Q: What does DFT (r2SCAN) give for NaY(SO4)2 [P21/m]?
A: The S_vib(50 K) is 18 J/(mol K), the S_vib(100 K) is 65 J/(mol K), the S_vib(200 K) is 154 J/(mol K), the S_vib(298 K) is 224 J/(mol K), the S_vib(600 K) is 384 J/(mol K) and the S_vib(1000 K) is 523 J/(mol K).

Task: estimate the DFT (r2SCAN) result for Ti2Pd4Cu3 [C2/m, #12].
Answer: E above hull 36 meV atom⁻¹, cohesive energy per atom 4.60 eV/atom, density of states at the Fermi energy 0.56 per eV per atom, Sommerfeld parameter γ from the bare DOS at E_F 11.88 mJ/(mol K²) and density 9.50 g/cc

Task: estimate the PBEsol+DMFT result for W3Ta2NbAl2 [Pm, #6].
Answer: electronic heat capacity coefficient 18.392 mJ/(mol K²)

Q: What does PBEsol+DMFT give for Co2TaSi2 [Fmmm]?
A: The electronic heat capacity coefficient is 5.970 mJ/(mol K²).

Q: What does DFT (r2SCAN) give for Mg5In6 [C2/m, #12]?
A: The E above hull is 55 meV atom⁻¹, the cohesive energy per atom is 2.16 eV/atom, the density of states at the Fermi energy is 0.40 per eV per atom, the Sommerfeld parameter γ from the bare DOS at E_F is 10.2 mJ/(mol K²) and the density is 5.13 g/cc.

Q: What does PBEsol+DMFT give for BaRu2SiP [I4mm, #107]?
A: The electronic heat capacity coefficient is 5.165 mJ/(mol K²).

Q: What does DFT (r2SCAN) give for aluminium nitride (AlN)?
A: The mean linear expansion coefficient α at 300 K is 2.804 ppm/°C, the thermodynamic Grüneisen parameter γ_th at 300 K is 0.751, the heat capacity C_p at 300 K is 29.76 J/(mol K) and the standard entropy at 298.15 K is 19.572 J/(mol K).
When it is measured, the linear thermal expansion coefficient is 4.3 10⁻⁶/K (wurtzite, ceramic, 298 to 673 K), the heat capacity is 30.8 J/(mol K) (ceramic, 95% purity, zero open porosity) and the standard entropy is 20.2 J/(mol K) (298.15 K, evaluated compilation).

Task: estimate the DFT (r2SCAN) result for magnesium phosphate hydroxide (Mg2(PO4)(OH)) [Pnma, #62].
Answer: isochoric molar heat capacity at 50 K 12.6 J/(mol K), isochoric molar heat capacity at 100 K 46.8 J/(mol K), isochoric molar heat capacity at 200 K 105.3 J/(mol K), isochoric molar heat capacity at 298 K 141.3 J/(mol K), isochoric molar heat capacity at 600 K 188.1 J/(mol K) and isochoric molar heat capacity at 1000 K 205.2 J/(mol K)

Q: What does DFT (r2SCAN) give for Li4(BH4)(NH2)3 [I2_13, #199]?
A: The isochoric molar heat capacity at 50 K is 22 J/(mol K), the isochoric molar heat capacity at 100 K is 77 J/(mol K), the isochoric molar heat capacity at 200 K is 176 J/(mol K), the isochoric molar heat capacity at 298 K is 232 J/(mol K), the isochoric molar heat capacity at 600 K is 311 J/(mol K) and the isochoric molar heat capacity at 1000 K is 362 J/(mol K).

Q: What does DFT (r2SCAN) give for Y6Pd5Ga [Cmmm, #65]?
A: The E above hull is 55 meV atom⁻¹, the cohesive energy per atom is 4.85 eV/atom, the density of states at the Fermi energy is 0.64 per eV per atom, the Sommerfeld parameter γ from the bare DOS at E_F is 18.2 mJ/(mol K²) and the density is 7.24 g/cc.

Q: What does DFT (r2SCAN) give for MoSb2Se [P2_1/c, #14]?
A: The E above hull is 0.0 meV atom⁻¹, the cohesive energy per atom is 3.63 eV/atom, the density of states at the Fermi energy is 0.22 per eV per atom, the Sommerfeld parameter γ from the bare DOS at E_F is 2.04 mJ/(mol K²), the density is 6.84 g/cc and the heat of formation with spin-orbit effects included is -0.312 eV/atom.

Q: What does DFT (r2SCAN) give for CrCo2B4 [Immm]?
A: The E above hull is 3 meV atom⁻¹, the cohesive energy per atom is 5.70 eV/atom, the density of states at the Fermi energy is 0.24 per eV per atom, the Sommerfeld parameter γ from the bare DOS at E_F is 3.92 mJ/(mol K²) and the density is 6.69 g/cc.

Q: What does DFT (r2SCAN) give for Mg14SnBi [Amm2]?
A: The E above hull is 86 meV atom⁻¹, the cohesive energy per atom is 1.86 eV/atom, the density of states at the Fermi energy is 0.37 per eV per atom, the Sommerfeld parameter γ from the bare DOS at E_F is 13.9 mJ/(mol K²), the density is 2.99 g/cc and the heat of formation with spin-orbit effects included is -0.008 eV/atom.

Q: What does r2SCAN, harmonic give for calcite-type aluminium orthoborate (AlBO3)?
A: The upper edge divided by lower edge of the lowest-frequency gap in the r2SCAN phonon spectrum (set to 1 without a gap) is 1.03, the ZPVE (r²SCAN) is 114.5 meV atom⁻¹ and the r2SCAN vibrational entropy at 298 K is 45.5 J/(mol K).

Q: What does PET-MAD, harmonic, on a structure that the potential relaxed and DFT didn't give for MoSi2O7 [P21]?
A: The upper-to-lower edge frequency ratio of the lowest phonon band gap (machine-learning potential, 1 if no gap) is 1, the ZPE (MLIP) is 88.8 meV atom⁻¹ and the vibrational entropy at 298 K from a machine-learning potential is 166 J/(mol K).

Task: estimate the r2SCAN+rVV10 result for BaSrBi [P4/nmm, #129].
Answer: E above hull 45 meV atom⁻¹, cohesive energy per atom 3.21 eV/atom, density of states at the Fermi energy 0.04 per eV per atom, Sommerfeld parameter γ from the bare DOS at E_F 0.27 mJ/(mol K²), density 5.74 g/cc and heat of formation with spin-orbit effects included -0.956 eV/atom